- Ni3 S4 Ta1 (space group P4̄3m): r2SCAN DOS at EF 0.32 per eV per atom
- K2BaPu2O7 (space group I4/mmm): HSE06 calculated band gap 2.40 eV
- Fe6 Pd5 Pt1 (space group Immm): r2SCAN local magnetic moment on Pt 0.44 Bohr magnetons
- Cu2 Ge1 S4 Sr1 (space group P3₂21): r2SCAN hull distance 0.0 meV/atom, E_coh per atom 4.10 eV/atom, density 4.17 g/cc; vs observed: Cu2 Ge1 S4 Sr1 (trigonal): density = 4.12 g/cm³ (calculated from X-ray cell)
- YPtGa2 (space group Cmcm): r2SCAN spectral reflectance R(λ) at 450 nm 47 %, spectral reflectance R(λ) at 550 nm 53 %, spectral reflectance R(λ) at 633 nm 54 %, spectral reflectance R(λ) at 650 nm 54 %
- Ba1 Ge2 Mg1 Ru2 (space group P4mm): r2SCAN G-modulus 33.2 GPa, elastic modulus (E) 83.6 GPa, Poisson's ratio (μ) 0.26, density 6.40 g/cc, B 50.1 GPa, universal anisotropy index (5G_V/GR + KV/KR − 6) 2.0
- Al3 Ca3 Cu1 Ge2 (space group P6̄2m): PBEsol lowest optical phonon frequency at Γ (imaginary shown as negative) 116.5 cm-1, phonon contribution to the basal-plane electrical resistivity at 300 K 30.12 uOhm cm, c-axis resistivity due to electron-phonon scattering at 300 K 30.93 uOhm cm, electron-phonon coupling parameter 0.216, electron MFP at 300 K 12.79 nm
- As1 Cd1 P1 (space group I2₁2₁2₁), temperature: 600, bands: hse06, carriers: holes, doping: 19: strained cells' stresses (r2SCAN+rVV10) P-wave modulus (AMSET input) 85 GPa
- F6 Ga1 In1 Ni1(112̄0) surface (space group P312), terminated by F over F and F, from the bulk band edges: HSE06 surface IP 7.01 eV
- B1 Ga1 Ni3 (space group P6₃/mmc): r2SCAN bulk modulus B0 203 GPa
- Ga1 Pd2 Sc1 (space group P6₃/mmc): r2SCAN average volume per atom 17.0 Å^3/atom; vs observed: Ga1 Pd2 Sc1 (Fm-3m): volume = 15.97 Å³/atom (diffraction)
- In1 Nb1 O8 Te2 (space group Pca2₁): HSE06 calculated band gap 3.97 eV
- Pt3 W1 (space group Pmmn): r2SCAN ħω_p (intraband, unscreened) 3.91 eV, smallest principal value of unscreened ħω_p 2.10 eV, solar absorptance of an opaque sample 39 %, daylight transmittance of a 10 nm film 10 %, hyperbolic bandwidth 0.08 eV, average interband ε₂ between 800 and 2500 nm 37
- Ca2 Ga2 Sr3 (space group C2/m): r2SCAN plasma frequency 2.72 eV, Fermi velocity vF (rms) 4.12 ×10⁵ m/s, bulk resistivity × electron mean free path 31.6 ×10⁻¹⁶ Ω m², smallest principal plasma frequency 1.13 eV, ħω_p (max) 3.70 eV, ρλ product along the best axis 19.6 ×10⁻¹⁶ Ω m²
- C4 Mn1 Nb4 (space group I4/m): r2SCAN ΔEf -0.54 eV/atom
- Ba3MoO6 (space group Fm-3m), gap: G0W0, wavelength: 450, height: 90: MPB, on r2SCAN with the gap of G0W0 from r2SCAN smallest centre-to-centre separation of a waveguide pair at λ = 450 nm 697 nm